First-principles data

At the r²SCAN+rVV10 level, C4H10ClNO3 (#4) shows a rate of change of the band gap with pressure of 37.8 meV/GPa, a theoretical band gap volume deformation potential of -0.56 eV, a theoretical direct-gap volume deformation potential a_V of -0.72 eV and an incompressibility K of 14.8 GPa.
At the r²SCAN+rVV10 level, C20H24CoN14O4 (#2) shows a K/μ of 2.87, a v_l of 4.00 km/s, a shear sound velocity of 1.95 km/s, a mean sound speed of 2.19 km/s, a θ_D of 310 K and a minimum lattice thermal conductivity κ_min of 0.99 W m⁻¹ K⁻¹.
At the DFT-r2SCAN level, GaCo8Mn4Si3 (#166) shows a gallium site moment of -0.07 Bohr magnetons.
According to DFT-r2SCAN, Sc2NiPt2Zn (Ibam) has a Fermi-level density of states g(E_F) in the presence of SOC of 0.38 per eV per atom and an E_coh (SOC) of 4.93 eV per atom.
At the DFT-r2SCAN level, alpha-Sr2GeN2 shows a bulk modulus of 69 GPa.
When MnO (Fm-3m) is measured, the volume is 10.98 Å³/atom (diffraction). At the DFT-r2SCAN level, MnO (manganese(II) oxide) (#189) (remark: doubtful) shows an atomic volume of 11.7 Å³ per atom.
At the DFT-r2SCAN level, CuLa2GeN (#11) shows an Im ε_inter at ħω = 3 eV of 9.3 and an Im ε_inter at ħω = 5 eV of 8.6.
At the rVV10 level, C3H6CrN2O6 (#11) (-0.75% (001) biaxial strain) (remark: doubtful) shows a hole effective mass (harmonic mean over directions) of 4.854 m0.